crystal; symmetry; case; method; remark; result; expt.
KSiH3; P21/m; on the lattice of RbSiH3; SCAN+rVV10; -; calculated direct gap E_g,dir 2.594 eV; -
chlorine; Fmmm; at 2 GPa; HISS; -; calculated direct gap E_g,dir 2.953 eV; -
Pb2Zn2SeTe3; P-4m2; -; LDA; doubtful: the gap is so narrow that the bands may be crossed or inverted; calculated direct gap E_g,dir 0.883 eV; -
Pb3O4; P42/mbc; -1.2% uniaxial strain along [110]; r²SCAN; -; calculated direct gap E_g,dir 1.555 eV; -
Ca4SSe3; Cmmm; -1.2% biaxial strain in the (001) plane; GGA-PBEsol; -; calculated direct gap E_g,dir 1.826 eV; -
Pb6CdS7; I4/mmm; +1% biaxial strain in the (001) plane; WC; -; calculated direct gap E_g,dir 0.694 eV; -
marcasite-type FeSe2; Pnnm; at 2 GPa; HSE06; -; calculated direct gap E_g,dir 2.222 eV; -
HfZrTiSe6; P312; -; optB88-vdW; doubtful: the gap is so narrow that the bands may be crossed or inverted; calculated direct gap E_g,dir 0.645 eV; -
Ba2YAgO4; P4/mmm; -; HSEsol; -; calculated direct gap E_g,dir 3.244 eV; -
CSe2; Cmce; -; r2SCAN0; -; calculated direct gap E_g,dir 3.645 eV; -
Hf2Zr2SSe7; P3m1; +3% biaxial strain in the (0001) plane, other dimensions held; HSE06; -; calculated direct gap E_g,dir 1.815 eV; -
CdZn3S4; P-4m2; -; SCAN; -; calculated direct gap E_g,dir 2.150 eV; Cd0.25Zn0.75S (alloy, P63mc): band gap = 3.2 eV (film, optical absorption)
ZrPdSn; F-43m; +2% biaxial strain in the (111) plane, other dimensions held; evGW@r2SCAN; -; calculated direct gap E_g,dir 1.641 eV; -
Ba2HfS2Se2; I4/mmm; (001) surface plane, 16.2 Å film; sX-LDA; -; calculated direct gap E_g,dir 1.031 eV; -
Cs2Al2P2S; C2/m; +2% biaxial strain in the (001) plane; HSE12s+SOC; -; "calculated direct gap E_g,dir 2.730 eV; strain energy 5.493 meV/atom; average in-plane stress (tensile positive) 1.524 GPa"; -
B4P3Sb; Amm2; -; HSE06; -; calculated direct gap E_g,dir 1.243 eV; -